When TiAsSe (space group Immm, orthorhombic) is calculated with r2SCAN, the interband ε2 (0.5 eV) is 30, the interband ε2 (0.75 eV) is 20, the interband ε2 (1 eV) is 16, the interband ε2 (1.25 eV) is 17, the interband ε2 (1.5 eV) is 32 and the interband ε2 (2 eV) is 20.
We ran r2SCAN on HgBaCsF$_6$ (space group Imma, orthorhombic) and found that its hole mass (along c) is 9.5 m_e and its hole mass (along a) is 15 m_e.
We ran PET-OMat-S (machine-learned potential) on TiLa$_5$Se$_4$ (space group I4/m, tetragonal) and found that its formation energy is -1.36 eV per atom.
We ran r2SCAN + SOC on electron transport in ZrHfCa$_2$O$_6$ (space group P2$_1$/c, monoclinic) and found that its Seebeck coefficient at 600 K (doping 1e+18 per cm³) is -643 μV/K, its Seebeck coefficient at 600 K (doping 1e+19 per cm³) is -447 μV/K, its Seebeck coefficient at 600 K (doping 1e+20 per cm³) is -265 μV/K and its Seebeck coefficient at 600 K (doping 1e+21 per cm³) is -133 μV/K.
We ran r2SCAN on SnMoNb$_2$ (space group P4$_2$/mmc, tetragonal) and found that its resistivity times mean free path along worst axis is 29.6 ×10⁻¹⁶ Ω m².
When Mg2SnSiAs4 (space group I-4) is calculated with r2SCAN+rVV10, the energy above hull is 3 meV/atom, the cohesive energy is 3.42 eV/atom, the density is 4.07 g/cm³ and the formation energy with spin-orbit coupling is -0.402 eV/atom.
When ordered Mg$_{0.2}$Zn$_{0.8}$Pt (space group P4/mmm, tetragonal) is calculated with r2SCAN, the interband ε2 (0.5 eV) is 56, the interband ε2 (0.75 eV) is 20, the interband ε2 (1 eV) is 15, the interband ε2 (1.25 eV) is 15, the interband ε2 (1.5 eV) is 17 and the interband ε2 (2 eV) is 14.
When β-SnSe (space group Cmcm) is calculated with r2SCAN+rVV10, the formation energy is -0.46 eV per atom. In the lab, it shows a formation enthalpy of -94.5 kJ/mol, or -0.49 eV/atom (β, 298 K).
When GaIn$_2$AlTeSeS$_2$ (space group Pm, monoclinic) is calculated with PBEsol, the hole mass (harmonic mean over directions) is 0.533 m_e, the shear modulus (Hill average) is 20.64 GPa, the Young's modulus (Hill average) is 50.50 GPa, the highest zone-centre vibration of the computed cell is 369.1 cm⁻¹, the Poisson's ratio (Hill average) is 0.223 and the longitudinal speed of sound in a polycrystal is 3.359 km/s.
When the (1 1 2) surface of SnZr$_3$O$_8$ (space group I$\bar{4}$2m, tetragonal) (top layer O, then O and 2 O, from the bulk band edges) is calculated with HSE06, the surface electron affinity is 2.70 eV.
We ran r2SCAN on RuAlCa$_2$O$_6$ (space group P4/mmm, tetragonal) and found that its volume is 10.9 Å³ per atom.
When CoTa$_2$ (space group I4/mcm, tetragonal) is calculated with SevenNet-0 (machine-learned potential), the volume is 15.6 Å³ per atom. In the lab, CoTa2 (I4/mcm) shows a volume of 15.49 Å³/atom (diffraction).
When the (1 1 1) surface of zincblende Ge$_{0.5}$Si$_{0.5}$ (top layer Si, then Ge, from the bulk band edges) is calculated with HSE06, the surface ionization energy is 5.19 eV.
When Sn$_3$W$_2$SSe$_9$ (space group P3m1, trigonal) is calculated with MGGAC, the density of states within about 0.4 eV of the Fermi level is 0.259 states/eV per atom.
When In$_3$As$_2$Sb (space group P6$_3$mc, hexagonal) is calculated with r2SCAN (remark: metallic, and in good metals electrons carry most of the heat; the lattice part leaves out scattering by electrons, so may be too high), the lowest optical phonon at the zone centre (negative if imaginary) is 24.62 cm⁻¹, the mean lattice thermal conductivity at 300 K is 11.53 W/(m K), the lattice thermal conductivity across the c axis at 300 K is 12.54 W/(m K), the lattice thermal conductivity along the c axis at 300 K is 9.505 W/(m K) and the mean lattice thermal conductivity at 300 K with a single isotope of each element is 11.56 W/(m K).
We ran HSE12s on molybdenum ditelluride (MoTe$_2$) (space group P$\bar{6}$m2, hexagonal) and found that its calculated widest gap near the Fermi level is 1.175 eV and its calculated gap between filled and empty levels is 1.175 eV. When MoTe2 (2H hexagonal, P63/mmc) is measured, the band gap is 0.83 eV.
When electron transport in PbCa$_3$ (space group Pm$\bar{3}$m, cubic) is calculated with HSE06 + SOC, the Seebeck coefficient at 300 K (doping 1e+18 per cm³) is -19 μV/K, the Seebeck coefficient at 300 K (doping 1e+19 per cm³) is -19 μV/K, the Seebeck coefficient at 300 K (doping 1e+20 per cm³) is -28 μV/K and the Seebeck coefficient at 300 K (doping 1e+21 per cm³) is -21 μV/K.
When K$_2$[B(OH)$_3$](C$_2$O$_4$) (space group Pnma, orthorhombic) is calculated with r2SCAN+rVV10, the shear modulus is 9.1 GPa, the Young's modulus is 25.1 GPa, the Poisson ratio is 0.38, the density is 2.16 g/cm³, the hydrostatic bulk modulus is 26.8 GPa and the universal anisotropy index is 20.
When the (1 0 0) surface of ZrCu$_2$Te$_2$S (space group C2/m, monoclinic) (top layer Cu, then TeS, from the bulk band edges) is calculated with r2SCAN, the surface electron affinity is 4.12 eV.
When Cu$_2$Ba$_3$ (space group P4/mbm, tetragonal) is calculated with r2SCAN, the daylight through a 10 nm film is 39 %, the width of hyperbolic range is 0.00 eV and the mean interband ε2 from 800 to 2500 nm is 34.
When Co$_7$Ti$_4$Si$_4$ (space group C2/c, monoclinic) is calculated with r2SCAN, the largest atomic moment is 1.18 μB, the magnetisation is 0.32 T, the size of the spin polarisation at Fermi level is 100 % and the lead of parallel spins over the best other order is 31 meV per magnetic atom.
We ran HSE06 on Cs4Cd2SnSi (space group Amm2) and found that its lowest optical phonon at the zone centre (negative if imaginary) is 29.24 cm⁻¹.
We ran r2SCAN on YCo3Sn2 (space group P6/mmm) and found that its field gradient Vzz (Y) is -0.37 ×10²¹ V/m², its field gradient's asymmetry (Y) is 0.00, its field gradient Vzz (Co) is -4.47 ×10²¹ V/m², its field gradient's asymmetry (Co) is 0.21, its quadrupole coupling size (Co) is 45.3 MHz and its highest NQR line (Co) is 9.67 MHz.
When neutral V$_{Te}$ in iron ditelluride (FeTe$_2$) (space group Pa$\bar{3}$, cubic) (Te-rich) is calculated with r2SCAN, the unrelaxed formation energy is 1.81 eV and the change of net moment is 0.4 μB.